{"compound": "PdTe₂", "space_group": "P-3m1", "system": "(0001) plane strained biaxially by +2.4%", "method": "PET-MAD-S 1.6 (machine-learned potential)", "lowest optical phonon at the zone centre (negative if imaginary) [cm⁻¹]": 69.42}
{"compound": "NaSrAs", "space_group": "Pnma", "method": "GW (G₀W₀@r2SCAN)", "computed band gap [eV]": 2.10}
{"compound": "monoclinic La₂CoMnO₆", "system": "transition: Curie", "method": "r2SCAN+U fit to orders", "Curie-Weiss temperature by the fit to orders [K]": 378, "magnon bandwidth by the fit to orders [meV]": 134, "spin-wave stiffness by the fit to orders [meV Å²]": 161}
{"compound": "CaPtSi", "space_group": "Pnma", "method": "DFT-r2SCAN", "volume [Å³ per atom]": 18.6}
{"compound": "Ti₄Mn₃Cu", "space_group": "Im-3m", "system": "double counting: fixed, kelvin: 600", "method": "PBEsol+DMFT at 600 K with a fixed double counting", "magnetic ions' share of the states at the poorer edge of the gap by DMFT, taken as 0 if there is no gap or a wide band sets it [%]": 0.0, "mean lasting moment of the Mn atoms by DMFT [μB]": 0.5}
{"compound": "InP", "system": "under an applied pressure of 6 GPa", "method": "PET-OMAD-S (machine-learned potential)", "shear modulus (Hill average) [GPa]": 29.07, "Young's modulus (Hill average) [GPa]": 78.87, "elastic constant C11 [GPa]": 114.7, "elastic constant C12 [GPa]": 80.00, "elastic constant C44 [GPa]": 41.07, "Poisson's ratio (Hill average)": 0.356, "measured": "InP (F-43m) at ambient pressure: shear modulus = 34 GPa, Young's modulus = 86 GPa, Poisson's ratio = 0.36; InP (cubic ZnS structure, F-43m) at ambient pressure: C12 = 57.6 GPa, C44 = 46 GPa; InP (zinc-blende, F-43m) at ambient pressure: C11 = 102.2 GPa (single crystal, 298 K, average of three measurements, ultrasound velocity)"}
{"compound": "YCd₂", "space_group": "Cmmm", "method": "DFT-r2SCAN", "shear modulus [GPa]": 22, "Young's modulus [GPa]": 59}
{"compound": "LiTaO₂", "space_group": "P6₃/mmc", "method": "DD-r2SCANH with spin-orbit coupling", "excess of the least direct gap over the band gap by DD-r2SCANH [eV]": 0.00}
{"compound": "CsCaLuF6", "space_group": "F-43m", "method": "r2SCAN+rVV10", "lowest optical vibration at Γ [cm⁻¹]": 82, "highest vibration at Γ, with the longitudinal shift [cm⁻¹]": 531}
{"compound": "Cu₂FeGaS₄", "space_group": "I-4", "method": "r2SCAN+rVV10", "largest atomic moment [μB]": 3.48, "magnetisation [T]": 0.00, "lead of parallel spins over the best other order [meV per magnetic atom]": -76}
{"compound": "BaPt₂Ge₂", "space_group": "I4/mmm", "method": "DFT-r2SCAN", "density [g/cm³]": 9.91, "cohesive energy [eV/atom]": 5.00, "states at Fermi level [per eV per atom]": 0.488}
{"compound": "LiPt₃Al₅Sn", "space_group": "P3m1", "method": "DFT-r2SCAN", "density [g/cm³]": 8.33, "energy above competing phases [meV/atom]": 61, "cohesive energy [eV/atom]": 4.82, "states at Fermi level [per eV per atom]": 0.29}
{"compound": "LiBaLaCl6", "space_group": "P3", "method": "a fit to the RPA's screening (on r2SCAN's bands)", "inverse range of the screening [Å⁻¹]": 1.31}
{"compound": "LiLaSn", "space_group": "P6₃mc", "method": "DFT-r2SCAN", "density [g/cm³]": 5.40, "energy above competing phases [meV/atom]": -56, "cohesive energy [eV/atom]": 3.71, "states at Fermi level [per eV per atom]": 0.12}
{"compound": "B₂NAs", "space_group": "P-4m2", "system": "under an applied pressure of 3 GPa", "method": "revTPSS", "volume [Å³ per atom]": 9.4}
{"compound": "AgNbBr₆", "space_group": "R-3", "method": "r2SCAN+rVV10", "net magnetic moment [μB per atom]": 0.00}
{"compound": "NbRuSi", "space_group": "F-43m", "method": "DFT-PBEsol", "volume [Å³ per atom]": 16.7}
{"compound": "MgCoB₂O₅", "space_group": "P-1", "method": "r2SCAN+U", "formation energy [eV per atom]": -2.50}
{"compound": "Ca₂BN₂(N₃)", "space_group": "P2/m", "method": "DFT-r2SCAN", "volume [Å³ per atom]": 14.7}
{"compound": "elpasolite K₂LiAlF₆", "method": "DFT-r2SCAN", "formation energy [eV per atom]": -3.49}
{"compound": "LuCuS₂", "space_group": "R3m", "method": "DFT-r2SCAN", "density [g/cm³]": 6.28, "energy above competing phases [meV/atom]": 59, "cohesive energy [eV/atom]": 5.03}
{"compound": "TiCuGa", "space_group": "P-6m2", "method": "DFT-r2SCAN", "net magnetic moment [μB per atom]": 0.00}
{"compound": "LaPb₃", "space_group": "Pm-3m", "system": "under an applied pressure of 2 GPa", "method": "r2SCAN+D3(BJ)", "volume [Å³ per atom]": 28.6, "measured": "LaPb3 (Pm-3m) at ambient pressure: volume = 29.52 Å³/atom (diffraction)"}
{"compound": "NaNCO", "space_group": "R3m", "system": "(0001) plane strained biaxially by +2%", "method": "DFT-r2SCAN", "computed smallest direct gap [eV]": 5.150}